Calculated properties

ZrSeSBr2 (P-1) by r²SCAN+rVV10 shifted to the HSE06 gap → refractive index at 589 nm (at 15° from a) 2.49, refractive index at 589 nm (at 42° from b) 2.57, refractive index at 589 nm (at 27° from c) 2.59
Pd4Ag3Al (I4/mmm) by r2SCAN → bulk modulus 145 GPa
CrAl4 (Im-3m) by SevenNet-0 (machine-learned potential) → formation energy -0.12 eV per atom [experimental value: CrAl4 (ε): formation enthalpy = -85.9 kJ/mol]
CsMgH3 (R-3m) by HSE06 → computed band gap 3.67 eV
SiBrCl(210) (Cmcm) by r²SCAN+rVV10 → surface energy 0.04 J/m²
TlSe-type TlInTe2, temperature: 300 by r²SCAN+rVV10 → lattice thermal conductivity in its best direction at 300 K by the Boltzmann equation in r2SCAN 1.00 W/(m K), mean lattice thermal conductivity with one isotope of each element at 300 K by the Boltzmann equation in r2SCAN 0.54 W/(m K), share of the heat-carrying phonons' scattering that is by four-phonon collisions at 300 K by the Boltzmann equation in r2SCAN 29.3 %, free path beyond which half of the heat is carried at 300 K by the Boltzmann equation in r2SCAN 3.9 nm, lattice thermal conductivity along a at 300 K by the Boltzmann equation in r2SCAN 0.31 W/(m K), lattice thermal conductivity along b at 300 K by the Boltzmann equation in r2SCAN 0.31 W/(m K) [experimental value: thermal conductivity = 0.46 W/(m K) (303 K, lattice part)]
alpha-Al2O3, Ca-C pair (Ca_Al–C_Al) by HSE06 → transition level above valence band (+1/0) 1.04 eV, transition level below conduction band (+1/0) 7.07 eV, transition level above valence band (0/-1) 5.25 eV, transition level below conduction band (0/-1) 2.86 eV, transition level above valence band (-1/-2) 5.40 eV, transition level below conduction band (-1/-2) 2.71 eV
Mg2InVN4 (Pmn21) by r2SCAN → largest Pockels coefficient 1.41 pm/V, largest n3r 21.7 pm/V, largest n3r over the permittivity along the field 1.68 pm/V
SrCu4BiP2 (P4/mmm) by r2SCAN → field gradient Vzz (P) 3.53 ×10²¹ V/m², field gradient's asymmetry (P) 0.00
Li8TaNb7O24 (R3), Li antisite on the Ta site, in the growth that favours it most by r²SCAN with HSE06 band edges → formation energy with Fermi level at valence band top (charge -4) 13.47 eV
Tl4NpO5 (I4/m) by r²SCAN+U → energy above hull 0.0 meV/atom, density 9.70 g/cm³
K4Pa3ZrTe8 (R-3m) by r²SCAN+rVV10 → formation energy -1.16 eV per atom
SrCaRuH6 (F-43m) by r²SCAN+D3(BJ) → static dielectric constant 10.6
Pm2TeS2 (P-3m1) by r²SCAN+rVV10 → distance to the next valence band 0.26 eV
(O2)PdF5 (P1) by r²SCAN+rVV10 (remark: has imaginary modes; may be too low, without LO-TO splitting) → highest phonon frequency 1748 cm-1
monoclinic LaTaO4, Mg incorporated on the La sublattice by r²SCAN with HSE06 band edges (remark: further charges may be stable) → unpaired electrons (charge +2) 1, unpaired electrons (charge -1) 0.00
Ti8CN3 (C2/m) by r2SCAN → states at the Fermi level per eV per atom of its element (Ti 3d) 0.81, states at the Fermi level per eV per atom of its element (C 2p) 0.095, states at the Fermi level per eV per atom of its element (N 2p) 0.057
K2NiWO2(PO4)2 (P41212) by r²SCAN+U → bulk modulus 81 GPa
rhombohedral Sb2Se3 (R-3m) by r²SCAN+rVV10 → gap slope with pressure -156 meV/GPa, computed gap slope with log volume 4.92 eV, computed least direct gap slope with log volume 4.92 eV, hydrostatic bulk modulus 31.6 GPa [experimental value: Sb2Se3 (Pnma): pressure slope of the gap = -140 meV/GPa, bulk modulus = 32.7 GPa (powder, pressure-volume equation of state)]
HgBr2 (P-3m1), atomically thin sheet, 1 layer by r²SCAN+D3(BJ) → cleavage energy 0.20 J/m²
Ca2Sb2O7 (Imma), Cl on O's site, site 8h at 0 0.09 0.27, in the growth that favours it most by r²SCAN with HSE06 band edges (remark: further charges may be stable) → formation energy with Fermi level at valence band top (charge -1) 6.35 eV
V2O5(001) (P21/m) by r²SCAN+rVV10 → surface energy 0.14 J/m²
BaSrZnSe3 (Pnma) by r²SCAN+rVV10 → gap slope with pressure -35.2 meV/GPa, computed gap slope with log volume 1.60 eV, computed least direct gap slope with log volume 1.60 eV, hydrostatic bulk modulus 45.5 GPa
C2HgN2S2 (C2/m) by r²SCAN+D3(BJ) → lowest optical phonon at the zone centre (negative if imaginary) 30.41 cm⁻¹
BaSi2P2 (P42mc), electrons in the conduction band by r²SCAN + spin-orbit coupling (remark: The undoped crystal's own electrons and holes change the coefficient by 10 μV/K or more up to 10¹⁸ per cm³ at 900 K, and the second set's often at heavier doping and lower temperature too. Those values hang on the gap, and on giving electrons and holes the same relaxation time. r2SCAN usually makes a gap too narrow. HSE06 gives these bands a gap of 1.33 eV) → highest power factor over relaxation time (300 K) 18 ×10¹⁰ W/(m K² s), highest power factor over relaxation time (600 K) 41 ×10¹⁰ W/(m K² s), highest power factor over relaxation time (900 K) 57 ×10¹⁰ W/(m K² s)
Ga2Se2S (Cc), electrons in the conduction band by r²SCAN + spin-orbit coupling → Seebeck coefficient at 600 K (doping 1e+18 per cm³) -398 μV/K, Seebeck coefficient at 600 K (doping 1e+19 per cm³) -209 μV/K, Seebeck coefficient at 600 K (doping 1e+20 per cm³) -74 μV/K
Ca4MgSi2N6 (Fddd), Li incorporated on the Mg sublattice, in the growth that favours it most by r²SCAN with HSE06 band edges (remark: further charges may be stable) → formation energy with Fermi level in mid gap 0.17 eV
Cu2CrS4 (I-42m), at 300 K by r²SCAN+rVV10 → lattice thermal conductivity within one 100 nm grain (a) 7.4 W/(m K), lattice thermal conductivity within one 100 nm grain (b) 7.4 W/(m K), lattice thermal conductivity within one 100 nm grain (c) 1.0 W/(m K)
Cs2LiCu3F12 (R-3m) by r²SCAN shifted to the HSE06 gap → onset of direct absorption at 1 per μm 3.03 eV, computed onset above band gap 0.05 eV, onset of direct absorption at 10 per μm 3.03 eV, direct absorption at 589 nm 0.00 per μm, efficiency of an ideal solar cell 0.5 μm thick by direct absorption 4.2 %
CaPbF6 (Fm-3m) by HSE06 → electronic permittivity 1.91, refractive index 1.38, birefringence 0.000, reflectance below the gap 0.026, electronic polarisability 8.89 Å³ per formula unit
CsMg4PAs2 (P4/mmm), at 3 GPa by HSE06 (remark: without LO-TO splitting) → highest zone-center phonon frequency 340 cm⁻¹
Mg2V3O8 (C2/m) by r²SCAN+U → electron mass (at 4° from c) 2.0 m_e, electron mass (at 4° from the normal to the bc plane) 8.8 m_e, electron mass (along b) 11 m_e